When RbPuMo2O8 (No. 164) is calculated with HSE06, the calculated band gap is 2.5 eV.

We ran HSE06 on NaGaPo2 (No. 140) and found that its calculated band gap is 0.3 eV.

We ran HSE06 on Ba15MoP48 (No. 1) and found that its calculated band gap is 1.2 eV.

When NdScO3 (No. 62) (r²SCAN-relaxed geometry) is calculated with LAK (remark: 4f levels left out), the calculated band gap is 5.1 eV. Experimentally, NdScO3 (Pnma) has a band gap of 5.52 eV (film, ellipsometry).